Mn₂Cs₂O₃N in R3 / r2SCAN+rVV10 / volume: 18 Å³ per atom
β-cristobalite SiO₂ in I4̄2d / PBEsol / volume: 15 Å³ per atom [lab value: SiO2 (P3221): volume 12.58 Å³/atom (298 K, diffraction)]
Pd₂CaGe₂ in I4/mmm / r2SCAN / volume: 19 Å³ per atom
Ga₂PSCl in Pmn2₁ / r2SCAN+D4 / volume: 23 Å³ per atom
NiSrKSb in Pnma / r2SCAN / volume: 29 Å³ per atom
KV₃O₁₂SeTe in P6₃ / r2SCAN / volume: 14 Å³ per atom
Au₂CsGe₂ in I4/mmm / PBE / volume: 30 Å³ per atom
TiO in P6₃/mmc / LDA / volume: 9 Å³ per atom [lab value: TiO (Fm-3m): volume 9.11 Å³/atom (diffraction)]
tetragonal YC₂ in I4/mmm / MACE-MPA-0 (machine-learned potential) / volume: 14 Å³ per atom [lab value: volume 13.95 Å³/atom (diffraction)]
Na₂BrF in P4/mmm / PBE / volume: 22 Å³ per atom
MoSi2-type Al₂Os / PBEsol / volume: 14 Å³ per atom
Li₃H in R3̄m / r2SCAN / volume: 14 Å³ per atom
NbS in P6̄m2 / r2SCAN / volume: 16 Å³ per atom [lab value: volume 15.55 Å³/atom (diffraction)]
Ti4BeB in P4/nbm / r2SCAN / volume: 14 Å³ per atom
3C-SiC in F-43m, -1.2% uniaxial strain along [110] / MS2 / volume: 10 Å³ per atom [lab value: unstrained SiC (F-43m): volume 10.35 Å³/atom (diffraction)]
Cs2ZrH4F2 in I4/mmm / r2SCAN+rVV10 / volume: 22 Å³ per atom
La3TlN in Pm-3m / r2SCAN / volume: 27 Å³ per atom
CaSi(BO3)2 in R-3 / HSE06 / volume: 9 Å³ per atom
Zn₃K₂SiAs₄ in C222 / r2SCAN+rVV10 / volume: 23 Å³ per atom
Sn₁₄Ag₃Rb₃Sb₆ in Pm3̄ / r2SCAN+rVV10 / volume: 34 Å³ per atom
Bi₂PbPo₂Te₂ in R3̄m / r2SCAN+rVV10 / volume: 35 Å³ per atom
BiFe₄Ta₄Sb₃ in P4̄3m / r2SCAN / volume: 18 Å³ per atom
ZrHfC₂ in I4₁/amd / LDA / volume: 12 Å³ per atom
KBICl3 in P21 / r2SCAN / volume: 30 Å³ per atom